C22H26CdN8O6 (#2) by r2SCAN → non-SOC r2SCAN band gap 3.56 eV
Sr3Ag3Zn8 (Immm) by r2SCAN → ε2^inter(0.5 eV) 96, ε2^inter(0.75 eV) 53, ε2^inter(1 eV) 45, ε2^inter(1.25 eV) 35, ε2^inter(1.5 eV) 27, ε2^inter(2 eV) 13
CrMoO4 (Cmmm) by r²SCAN+U → mean-field transition temperature TMF 273 K, bandwidth of spin-wave excitations 170 meV
monoclinic Y2O3 (#12), +3% biaxial strain in the (010) plane by vdW-DF → calculated bandgap energy 3.98 eV [measured: unstrained Y2O3 (Ia-3): optical gap 5.61 eV (polycrystal, Tauc analysis of the UV absorption edge)]
Ca2Mg6In3 (#189) by r2SCAN → worst-axis resistivity scaling figure of merit ρ0 × λ 28.4 ×10⁻¹⁶ Ω m²
Zn4MnS5 (#156) by r2SCAN → electron effective mass for density of states calculations 3.4 m_e, conduction-band effective DOS at 300 K 1.6e+20 per cm³, separation between the lowest conduction band and the next one of the same spin 0.09 eV, hole eff. mass 1.5 m_e, hole DOS effective mass 2.0 m_e, valence-band effective DOS at 300 K 7.2e+19 per cm³
Bi2ZnO5 (#61) by r2SCAN → crystal density 8.39 g/cm³, signed distance to the hull of all other phases (positive above) 33 meV per atom, cohesive energy (E_coh) 3.73 eV atom⁻¹
BaMgGeS4 (#11) by r²SCAN+rVV10 → minimum Ge–S interatomic distance 2.17 angstrom, minimum Mg–S interatomic distance 2.45 angstrom, minimum Ba–S interatomic distance 3.18 angstrom
BaSrSn (Pnma), (001) surface, ending in Ba over Sn, from the bulk band edges by r2SCAN → surface ionization potential (IP) 2.22 eV
InP1−xSbx (x = 0.378) (#216), random-alloy phase by r²SCAN+rVV10 → heat of formation -0.26 eV atom⁻¹
hexagonal GaN, (B_Ga + F_i) complex by HSE06 (remark: B_Ga–F_i(+1) can rearrange into a lower defect; B_Ga–F_i can rearrange into a lower defect; the host may rearrange around B_Ga–F_i(+1); F_i can rearrange into a lower defect) → E_bind for Fermi energy at the valence band edge (positive if bound) 1.28 eV
Eu7Cl2F12 (#174), F 1s core level, reference: LiF, in space group 225 by r2SCAN → core-level binding energy shift due to initial-state effects 7.00 eV
ordered Ag2Te0.5Se2.5 (#87) by r2SCAN → unscreened plasma frequency 3.99 eV, root mean square (RMS) electron velocity on the Fermi surface 5.47 ×10⁵ m/s, ρ0λ product 17.6 ×10⁻¹⁶ Ω m², minimum plasma frequency 3.44 eV, largest intraband plasma frequency 4.91 eV, resistivity–mean free path product along the best axis 12.0 ×10⁻¹⁶ Ω m²
Li2PbBiCl8 (P2/m) by r²SCAN+rVV10 → Fermi-level density of states g(EF) in the presence of SOC 0.16 per eV per atom
BiMnO4 (#13) by r²SCAN+U → oxygen 2p occupation number per atom 4.9, band center ε_2p − E_VBM of occupied O states -2.93 eV
Sr2Ag (#58) by PET-OMat-S (machine-learned potential) → atomic volume 43.9 A^3/atom
Ag6Au2Se3S (#5) by r²SCAN shifted to the HSE06 gap → calculated absorption onset relative to the band gap 0.16 eV, absorption threshold for vertical transitions at α = 10 μm⁻¹ 1.65 eV, α_direct at λ = 589 nm 21 per μm, ideal solar cell efficiency for a 0.5 μm thick absorber with direct absorption only 26.3 %
ScRu2BP (#63) by MACE-MPA-0 (machine-learned potential) (remark: without LO-TO splitting) → highest optical phonon frequency at Γ 862 1/cm
Rb2CaSn2S4 (#12) by r²SCAN+rVV10 → calculated minimum direct band gap with spin-orbit coupling 1.20 eV
In2TeSe4 (I4/m), As on Se's site, in the growth that favours it most by r²SCAN+rVV10 with HSE06 band edges → formation energy (charge +1, Fermi level at VBM) 1.26 eV, formation energy (charge 0, Fermi level at VBM) 1.63 eV, formation energy (charge -1, Fermi level at VBM) 2.32 eV
Hf2ZrNi3PdAs4 (#8) by PBEsol → atomic volume 17.6 A^3/atom
Co3Ni4 (#139) by r2SCAN → Re(ε) at 633 nm -10, ε″(633 nm) 22
Th6Mg23 (#225), (1 1 0) face, half a layer of Mg termination above 2 Mg by r2SCAN → WF 3.22 eV
BaGeAs2O8 (#12), -3% biaxial strain in the (001) plane, other dimensions held by PBEsol → frequency of the lowest Γ-point optical mode (negative values denote imaginary frequencies) 70.40 1/cm, average ε∞ 3.446, long-wavelength index of refraction (isotropic average) 1.856
SrLa2MnAl2O9 (#139) by HSE06 → atomic volume 10.8 A^3/atom
NiGa2 (#139) by r2SCAN → reflectance dip wavelength 480 nm, reflectivity at the bottom of the spectral dip 47 %
Sm6Co2In (#71) by r2SCAN → modulus of rigidity 21.3 GPa, elastic modulus 55.7 GPa, Poisson ratio 0.31, crystal density 7.80 g/cm³, bulk modulus −V(∂P/∂V) 47.5 GPa, universal anisotropy index A^U 0.14
CoPtNi2Si4 (Fmm2), I4mm order with 100% unlike pairs by PBEsol (remark: doubtful: it relaxed to a cell whose proportions differ from the given one's by over 8%) → electronic density of states near the Fermi level (within about 0.4 eV) 0.398 states/eV per atom
TaTiGeSi3 (C2) by PET-OMat-S (machine-learned potential) → bulk modulus 152 GPa
Te (#148), point defect H_i, in the growth that favours it most by r²SCAN+rVV10 with HSE06 band edges → formation energy (charge +1, Fermi level at VBM) 1.00 eV, formation energy (charge -1, Fermi level at VBM) 2.01 eV
ScAlB2N4 (#6) by HSE06+BSE → binding energy Eb of the lowest-energy direct exciton 0.406 eV, index of refraction at 589 nm (excitons included) 2.437
Ba6Y2W3O18 (#166) by r2SCAN → one-dimensional rms displacement of Ba atoms at 298 K 0.089 angstrom, one-dimensional rms displacement of Y atoms at 298 K 0.060 angstrom, one-dimensional rms displacement of W atoms at 298 K 0.058 angstrom, one-dimensional rms displacement of O atoms at 298 K 0.103 angstrom